Simulation summary

orthorhombic YRu₂Si₂ (Fmmm) was studied in GGA-PBEsol, where its bulk modulus equals 164 GPa.
ZnTe, doped with 10^17 cm⁻³ As, grown at 1000 °C with anion share 0.2 was studied in r²SCAN, where its decimal logarithm of the hole number density per cubic centimetre equals 18.08, its acceptor ionization energy EA equals 0.0447 eV, its decimal logarithm of the solubility in atoms per cubic centimetre equals 20.50 and its solute supersaturation Δμ equals -1.51 eV.
Experimentally, Sc3Si5 (AlB2 type, P6/mmm) has a formation enthalpy of -569 kJ/mol (298 K). Within r2SCAN meta-GGA, hexagonal Sc₃Si₅ (P6̄2m) is found to have a ΔHf of -0.63 eV/atom.
Within r2SCAN meta-GGA, triclinic LiNbSi₂O₇·3H₂O (P1) is found to have a mass per unit volume of 2.80 g/cm^3, a formation energy with respect to competing phases of 31 meV/atom and a cohesive energy Ec of 5.03 eV/atom.
Within GGA-PBEsol, rhombohedral InAlO₃ (R3m) ((0001) biaxial strain, ε∥ = -1.5%, ε⊥ = 0) is found to have a calculated lowest direct bandgap of 2.708 eV.
Within GGA-PBEsol, Heusler TiNi₂Al is found to have a cell volume per atom of 12.4 Å³/atom.
Within GW (G0W0@PBE), trigonal InGaAlP₃ (P3m1) is found to have a calculated lowest direct bandgap of 1.848 eV.
orthorhombic TaW₃ (Cmmm) was studied in PET-MAD-S 1.6 (machine-learned potential), where its Hill-averaged shear modulus GH equals 101.6 GPa, its isotropic Young's modulus in the Voigt–Reuss–Hill (VRH) scheme equals 262.4 GPa, its νH equals 0.291, its longitudinal sound velocity vl (polycrystalline) equals 4.313 km s⁻¹, its transverse wave speed cT in a polycrystalline solid equals 2.340 km s⁻¹ and its elastic-constant Debye temperature TD equals 306.0 K.
In experiments on unstrained V (bcc, Im-3m), the resistivity is 20.1 μΩ cm (300 K, recommended, pure, corrected for thermal expansion). V (Im-3m) (+1% biaxial strain in the (001) plane) was studied in GGA-PBEsol (remark: doubtful), where its electron-phonon resistivity at 300 K equals 24.9 μΩ·cm.
Within HSE06 hybrid DFT, monoclinic CaPbBr₄ (P2₁/c) is found to have a calculated Eg (direct) of 4.00 eV.
Experimentally, Rb3TlF6 (I4/mmm) has a volume of 20.11 Å³/atom (diffraction). Within r²SCAN0, cubic Rb₃TlF₆ (Fm3̄m) is found to have a cell volume per atom of 21.2 Å³/atom.
Within r2SCAN meta-GGA, tetragonal PtCu₃Zn₄ (I4/mmm) is found to have a modulus of rigidity (G) of 46 GPa and a Young's modulus E of 126 GPa.
In experiments on Mg2V2O7 (P-1), the volume is 12.13 Å³/atom (diffraction). monoclinic magnesium pyrovanadate (Mg₂V₂O₇) (C2/m) was studied in r2SCAN meta-GGA, where its cell volume per atom equals 12.0 Å³/atom.
Cs2NiF6 (Fm-3m) was studied in HSEsol, where its calculated Eg equals 4.33 eV.
melilite-type dicalcium magnesium disilicate was studied in r2SCAN meta-GGA, where its electron effective mass for density of states calculations equals 0.50 m_0, its effective electron mass mn* in the direction of lowest mass equals 0.49 m_0, its electron effective mass in the heaviest direction equals 0.56 m_0, its energy separation to the next conduction band at the CBM equals 1.55 eV, its density of states effective mass of holes mdh equals 7.17 m_0 and its lowest hole effective mass in any crystal direction equals 1.62 m_0.
Within DFT-LDA, Be5Pt (F-43m) is found to have a ΔHf of -0.49 eV/atom.
rhombohedral CdRe₃N₆ (R3) was studied in GGA-PBE, where its ΔHf equals 0.22 eV/atom.
Within GGA-PBEsol, NaN3 (R-3m) (at 3 GPa) is found to have a frequency of the lowest Γ-point optical mode (negative values denote imaginary frequencies) of 137.7 cm⁻¹.
tetragonal Hf₂ZrC₃ (I4/mmm) was studied in GGA-PBEsol, where its bulk modulus equals 249 GPa.
monoclinic Li₂CS₃ (C2/c) was studied in r2SCAN meta-GGA, where its cell volume per atom equals 19.6 Å³/atom.
Within r²SCAN+rVV10, GaPBr (P-3m1) is found to have a mass per unit volume of 4.03 g/cm^3, a formation energy with respect to competing phases of 27 meV/atom and a cohesive energy Ec of 3.29 eV/atom.
CsLiAl2Sb2 (P3m1) was studied in r²SCAN, averaged at 300 K, where its average hole effective mass equals 0.34 m_0.
Within PBE+D3(BJ), a free-standing 2D crystal of romarchite (stannous oxide) (4L) is found to have a cleaving energy of 0.59 J m-2.
monoclinic NdRuSi₂ (P2₁/m) was studied in GGA-PBE, where its ΔHf equals -0.82 eV/atom.